First-principles data

[r2SCAN+rVV10] Ba4Ta2O9(0001) with a LiNbO2(0001) overlayer: separation work = 1.42 J/m2, shortest distance across the interface = 1.84 Å, interfacial dipole shift = 1.05 eV
[DFT (r2SCAN)] elpasolite Cs2NaErF6, at 300 K: third- to second-order force ratio F_3/F_2 in percent at classical thermal displacements = 26, percent 4-phonon contribution to τ⁻¹ of heat-carrying phonons = 14, wave-like tunneling share of κ_L in percent = 18
[r2SCAN+rVV10] HgCd2Te3 (Cc): nearest-neighbour bond length d(Cd–Te) = 2.82 Å, nearest-neighbour bond length d(Hg–Te) = 2.83 Å
[DFT (r2SCAN)] La3MnFeS7 (P63): magnetic ordering temperature in the mean-field approximation = 420 K, Weiss constant θ = -304 K, total magnon bandwidth W_mag = 45 meV, maximum magnon velocity v_max = 12 km/s, slowest spin-wave velocity v_sw = 8.1 km/s
[DFT (PBEsol)] LaYO3 (lanthanum yttrium oxide) (R-3): a = 5.951 Å, lattice parameter c = 15.31 Å, D_calc = 5.852 g/cm3, ⟨d_NN⟩ = 2.266 Å
[vdW-DF3-opt2] cubic perovskite strontium germanate: bulk modulus K = 174 GPa [observed: bulk modulus 203 GPa (powder, synchrotron X-ray diffraction at 22-55 GPa)]
[r2SCAN+SOC] Fe6CoSi (P4/mmm): orbital contribution to the Co magnetic moment with spins oriented along the c axis = 0.069 μB, m_L(Co) with spins along the a direction = 0.067 μB
[DFT-LDA] CaPtO3 (Cmcm): formation enthalpy = -1.96 eV per atom